With PBE0, we obtain for Mg15ZrSi16O48 [Cmm2] a density of 4.22 g/cc and an E_hull (compound itself excluded from the hull) of 300 meV per atom. Calculations on glassy SiO2–B2O3–P2O5 (68.4 mol% SiO2, 19.1 mol% B2O3, 12.5 mol% P2O5) with r²SCAN+rVV10 (remark: a learned potential made the glass) yield a density of 2.250 g/cc, a modulus of elasticity in tension of 55.759 GPa, a cation coordination number (mean) of 3.771, a mean nearest-neighbour bond distance of 1.546 Å and a formation energy of -2.698 eV per atom. Calculations on Ba₂UPuO₆ [#87] with r²SCAN+U yield a density of 8.27 g/cc. In the lab, Er3InN (Pm-3m) shows a = 4.737 Å (diffraction). Calculations on inverse perovskite Er₃InN with DFT-PBEsol yield a density of 9.723 g/cc, an average nearest-neighbour interatomic distance of 2.576 Å, an a of 4.758 Å and a mean distance between the erbium site and the 2 closest atoms of 2.379 Å. Calculations on CaZn₂Sn₂ [#139] with DFT-PBEsol yield a density of 5.842 g/cc, an average nearest-neighbour interatomic distance of 2.844 Å, an a of 4.519 Å, a c lattice constant of 11.37 Å and a mean distance between the zinc site and the 4 closest atoms of 2.684 Å. With r²SCAN+rVV10, we obtain for Hf₁₇.₁La₁₅.₁Al₇.₅O₄₄.₆N₁₅.₇ glass (remark: a learned potential made the glass) a density of 7.204 g/cc, a modulus of elasticity in tension of 106.348 GPa, a cation coordination number (mean) of 5.780, a mean nearest-neighbour bond distance of 2.255 Å and a formation energy of -3.087 eV per atom. With DFT (r2SCAN), we obtain for V₄N [#152] a density of 6.19 g/cc, an E_hull (compound itself excluded from the hull) of 111 meV per atom, an atomization energy per atom of 5.25 eV per atom and a total DOS at the Fermi energy of 0.83 per eV per atom. With r²SCAN+U, we obtain for a randomly substituted solid solution of (NiₓMg₁₋ₓ)₂V₂O₇ (x = 0.375) [#14] a density of 3.76 g/cc and a relative excess volume V^E/V_Vegard of -0.1 %. Calculations on non-crystalline Ni-Si-Ta (27 at.% Si and 5 at.% Ta, balance Ni) with DFT (r2SCAN) (remark: a learned potential made the glass) yield a density of 8.37 g/cc. With r²SCAN+rVV10, we obtain for NaAg [#225] a density of 4.15 g/cc, an atomization energy per atom of 1.79 eV per atom and a total DOS at the Fermi energy of 0.223 per eV per atom. With DFT (r2SCAN), we obtain for BaCa₃Rh₆Cu₂ [#160] a density of 7.741 g/cc, an average nearest-neighbour interatomic distance of 2.762 Å, an a of 5.401 Å, a c lattice constant of 25.53 Å and a mean distance between the rhodium site and the 12 closest atoms of 2.899 Å. Calculations on AgGa₂ZrO₆ [#10] with DFT (r2SCAN) yield a density of 4.68 g/cc, an E_hull (compound itself excluded from the hull) of 150 meV per atom and an atomization energy per atom of 5.19 eV per atom.